Calculated properties

When ErNd₂Tl₃Se₆ [C2/m, no. 12] is calculated with hybrid DFT (HSE06) (remark: 4f levels left out), the calculated direct band gap is 2.19 eV, the calculated band gap with SOC is 1.59 eV and the calculated spin-orbit-corrected direct band-gap energy is 2.04 eV. We ran B3LYP on monoclinic chromium monosulfide and found that its calculated direct band gap is 2.64 eV. When rhombohedral bismuth(III) telluride [R-3m, no. 166] is calculated with GW (G0W0@r2SCAN), the calculated direct band gap is 0.88 eV, the quasiparticle weight at the valence band maximum is 0.76 and the quasiparticle residue at the bottom of the conduction band is 0.78. Measurements on it find a smallest direct gap of 0.18 eV. When Li2MnF6 [P-3m1] is calculated with r2SCAN+U, the calculated direct band gap is 3.49 eV. When Rb(O2)F2 [P-1] is calculated with r2SCAN+rVV10, the calculated direct band gap is 1.61 eV. We ran hybrid DFT (HSE06) on TlCs₂Br₅ [Pnma, no. 62] and found that its calculated direct band gap is 2.06 eV, its calculated band gap with SOC is 2.02 eV and its calculated spin-orbit-corrected direct band-gap energy is 2.02 eV. We ran hybrid DFT (HSE06) on BiAgRb₂F₆ [P2₁/c, no. 14] and found that its calculated direct band gap is 4.97 eV, its calculated band gap with SOC is 3.90 eV and its calculated spin-orbit-corrected direct band-gap energy is 4.19 eV. We ran hybrid DFT (HSE06) on Dy₂TeS₂ [Immm, no. 71] (remark: 4f levels left out) and found that its calculated direct band gap is 2.97 eV. When V₂LiCs₃Cl₉ [C2/m, no. 12] is calculated with r2SCAN+U+rVV10, the calculated direct band gap is 0.14 eV. We ran hybrid DFT (HSE06) on MnCsS₂ [C2/c, no. 15] and found that its calculated direct band gap is 1.34 eV. We ran hybrid DFT (HSE06) on Tl5BrCl4 [R-3m] and found that its calculated direct band gap is 2.91 eV, its calculated band gap with SOC is 2.69 eV and its calculated spin-orbit-corrected direct band-gap energy is 2.69 eV. We ran hybrid DFT (HSE06) on ZnIn₂S₄ (indium zinc sulfide) [R3m, no. 160] and found that its calculated direct band gap is 1.08 eV. Measurements on ZnIn2S4 (hexagonal, P63mc) find a band gap of 2.4 eV (powder, UV-vis diffuse reflectance). When zinc-blende GaSb [F-43m] (on the r2SCAN+rVV10 structure) is calculated with B3LYP, the calculated direct band gap is 0.91 eV. In the lab, it shows a band gap of 0.72 eV (zinc blende, 300 K, optical absorption). When YAm2TaO6 [P21/c] is calculated with hybrid DFT (HSE06), the calculated direct band gap is 1.71 eV. When Co₂Sr₂LiN₃ [C2/c, no. 15] is calculated with hybrid DFT (HSE06), the calculated direct band gap is 2.01 eV. We ran hybrid DFT (HSE06) on LaAsO4 [I41/a] and found that its calculated direct band gap is 6.28 eV and its calculated band gap with SOC is 6.28 eV.